Calculated properties

## D022 Ni3V
r2SCAN+D3 results
volume: 10.7 Å³/atom
measured: volume 11.14 Å³/atom (diffraction)